{"formula": "Co₃Ir(202̄1) slab", "sg": "No. 194", "xc": "r2SCAN", "surface energy per unit area [J/m²]": 2.46}
{"formula": "NaBa₄Sb₃O₁₂", "sg": "No. 229", "xc": "r2SCAN", "compression modulus [GPa]": 120}
{"formula": "antiperovskite La₃InN", "sg": "No. 221", "xc": "SCAN", "density of states N(E) averaged over approximately EF ± 0.2 eV [states/eV per atom]": 0.445}
{"formula": "La₃YSb₃", "sg": "No. 5", "xc": "r2SCAN+rVV10", "average volume per atom [A^3/atom]": 31.1}
{"formula": "La₃CuGeS₇", "sg": "No. 173", "case": "lanthanum vacancy (V_La)", "xc": "r2SCAN with HSE06 band edges", "remark": "further charges may be stable", "unpaired electron number in the q = +1 state": 0.00, "unpaired electron number in the q = -2 state": 1, "unpaired electron number in the q = -3 state": 0.00}
{"formula": "CuV2O6", "sg": "P-1", "xc": "HSE06, on the structure from r2SCAN, of the electrons alone, at long wavelengths", "n_max − n_min": 0.154, "n": 2.122}
{"formula": "Ba₂GaSi", "sg": "No. 38", "xc": "PBEsol", "density of states N(E) averaged over approximately EF ± 0.2 eV [states/eV per atom]": 0.799, "mean Fermi speed [10⁵ m/s]": 2.509, "shear modulus (VRH average) [GPa]": 16.23, "Young's modulus (Voigt–Reuss–Hill average) [GPa]": 40.70, "isotropically averaged Drude plasma energy [eV]": 2.457, "ρ × λ (directional average) [10⁻¹⁶ Ω m²]": 24.01}
{"formula": "Fe₆RhPt", "sg": "No. 123", "xc": "r2SCAN", "magnitude of the Rh spin magnetic moment with spin-orbit coupling [μ_B]": 1.01, "magnitude of the Pt spin magnetic moment with spin-orbit coupling [μ_B]": 0.56, "total spin magnetic moment with spin-orbit coupling [μB per formula unit]": 19.08}
{"formula": "hexagonal boron nitride", "case": "carbon-nitrogen pair (C_B–N_B)", "xc": "PBE0", "remark": "some electrons of C_B–N_B(-2) may be the host's own; the host may rearrange around N_B(-1)", "pair binding energy for (C_B–N_B) (q = -2) formed from C_B (q = -1) + N_B (q = -1) (energy cost of separating the pair) [eV]": 1.85}
{"formula": "YOs₂GeP", "sg": "No. 107", "xc": "MACE-MPA-0 (machine-learned potential)", "remark": "without LO-TO splitting", "maximum zone-center phonon frequency (no LO-TO splitting) [cm-1]": 285}
{"formula": "CsBi₂Br₇", "sg": "No. 2", "case": "electron carriers", "xc": "r2SCAN + spin-orbit coupling", "thermopower at room temperature for a doping level of 1e+18 cm⁻³ [μV/K]": -690, "thermopower at room temperature for a doping level of 1e+19 cm⁻³ [μV/K]": -492, "thermopower at room temperature for a doping level of 1e+20 cm⁻³ [μV/K]": -292, "thermopower at room temperature for a doping level of 1e+21 cm⁻³ [μV/K]": -77}
{"formula": "V3GaAl", "sg": "C2/m", "xc": "r2SCAN", "total magnetic moment per atom [μB/atom]": 0.00}
{"formula": "ytterbium stannate (Yb₂Sn₂O₇)", "sg": "No. 227", "xc": "r2SCAN", "E_above_hull [meV/atom]": 0.0, "atomization energy per atom [eV/atom]": 5.41, "D_calc [g/cm^3]": 8.41, "E_form (SOC) [eV/atom]": -2.651, "expt.": "formation enthalpy -3008 kJ/mol (drop solution calorimetry with the oxides' enthalpies)"}
{"formula": "zircon-type lutetium orthophosphate", "sg": "No. 141", "case": "+1.5% uniaxial strain along [001]", "xc": "r2SCAN", "lattice parameter a [Å]": 6.764, "lattice constant c [Å]": 6.044, "D_calc [g/cm^3]": 6.484, "mean distance to the closest neighbouring atom [Å]": 1.660, "d_min(Lu–first shell) [Å]": 2.250, "longest Lu bond length in the first coordination shell [Å]": 2.373, "expt.": "unstrained LuPO4 (I41/amd): density 6.53 g/cm³; unstrained LuPO4 (zircon, I41/amd): a = 6.79, c = 5.956 Å (298 K, powder XRD Rietveld)"}
{"formula": "Ba₅CaMg₄", "sg": "No. 123", "xc": "r2SCAN", "wavelength of the reflectance dip [nm]": 670, "reflectivity at the dip [%]": 46}
{"formula": "Mo₂CS₂", "sg": "No. 166", "xc": "HSE06", "calculated band gap [eV]": 0.00}
{"formula": "CeTcIrSi2", "sg": "I-4m2", "xc": "r2SCAN", "mean Ce Bader volume [Å^3]": 19.2, "mean Tc Bader volume [Å^3]": 18.2, "mean Ir Bader volume [Å^3]": 22.2, "mean Si Bader volume [Å^3]": 13.7}
{"formula": "FeCo3Zn2", "sg": "Cmmm", "xc": "r2SCAN", "dNN(Fe–Co) [Å]": 2.43, "dNN(Co–Zn) [Å]": 2.45}
{"formula": "ZnPt₃O₆", "sg": "No. 65", "case": "carbon replacing oxygen (C_O), site 8p at 0.21 0.37 0, in equilibrium with the phases into which the crystal would decompose", "xc": "r2SCAN with HSE06 band edges", "remark": "further charges may be stable", "defect formation energy ΔHD,q (q = 0, EF = EV) [eV]": 4.40}
{"formula": "Sr₂Zr₇O₁₆", "sg": "No. 148", "case": "strontium vacancy (V_Sr), in the growth that favours it most", "xc": "r2SCAN with HSE06 band edges", "remark": "further charges may be stable", "formation energy with the Fermi level at midgap [eV]": 0.60}
{"formula": "Mn3P4", "sg": "C2/m", "xc": "r2SCAN", "Mn 3d partial density of states at the Fermi level per eV per Mn atom": 0.45, "P 3p partial density of states at the Fermi level per eV per P atom": 0.15}
{"formula": "Zr₄Ga₅Al", "sg": "No. 83", "xc": "r2SCAN", "number of 3p electrons per aluminum atom in filled states": 2.2, "DOS-weighted average of E − EF over occupied Al 3p states [eV]": -2.89}
{"formula": "CuMnTeO6", "sg": "P42nm", "xc": "r2SCAN+U", "elastic tensor component C11 [GPa]": 240, "elastic tensor component C12 [GPa]": 151, "elastic tensor component C13 [GPa]": 152, "elastic tensor component C33 [GPa]": 379, "elastic tensor component C44 [GPa]": 68.7, "elastic tensor component C66 [GPa]": 115}
{"formula": "PbTe₂", "sg": "No. 205", "xc": "r2SCAN+rVV10", "elastic tensor component C11 [GPa]": 48.9, "elastic tensor component C12 [GPa]": 28.0, "elastic tensor component C44 [GPa]": 4.6}
{"formula": "TaRuCo₂", "sg": "No. 139", "xc": "PBEsol", "density of states N(E) averaged over approximately EF ± 0.4 eV [states/eV per atom]": 1.058}
{"formula": "Ba₂MgPuS₅", "sg": "No. 36", "xc": "HSE06", "calculated Eg (direct) [eV]": 1.67}
{"formula": "HoGa₃", "sg": "No. 221", "xc": "r2SCAN", "phonon cutoff energy [meV]": 24}
{"formula": "Zr7MoO16", "sg": "P1", "xc": "r2SCAN", "remark": "the magnetic order is undecided", "largest site-resolved magnetic moment [μ_B]": 1.09, "volume magnetization μ0M [T]": 0.09, "energy gain of the FM state over the most stable alternative spin configuration [meV per magnetic atom]": -1}
{"formula": "Pt₂SnVSe₆", "sg": "No. 58", "xc": "r2SCAN+rVV10", "average volume per atom [A^3/atom]": 21.9}
{"formula": "Cr3Fe2Si2", "sg": "R3m", "xc": "r2SCAN", "unscreened free-carrier plasma energy ħω_p [eV]": 2.31, "minimum unscreened plasma energy over polarizations [eV]": 1.35, "energy of the lowest plasmon mode [eV]": 21.84, "fraction of incident sunlight absorbed by an opaque specimen [%]": 44, "visible light transmission (VLT) through a 10 nm film [%]": 13, "energy width ΔE of the hyperbolic window [eV]": 0.00}
{"formula": "ZrP₂S₈(001) slab", "sg": "No. 118", "case": "S-terminated, with a half-occupied layer of S, P and S beneath, from the bulk band edges", "xc": "r2SCAN+rVV10", "surface electron affinity (EA) [eV]": 4.69}
{"formula": "YTi₂Pd₉", "sg": "No. 123", "xc": "r2SCAN", "unscreened free-carrier plasma energy ħω_p [eV]": 3.21, "minimum unscreened plasma energy over polarizations [eV]": 3.07, "energy of the lowest plasmon mode [eV]": 9.37, "quasi-static Q_LSPR (−ε1/ε2) at 633 nm": 0.02, "fraction of incident sunlight absorbed by an opaque specimen [%]": 41, "visible light transmission (VLT) through a 10 nm film [%]": 14}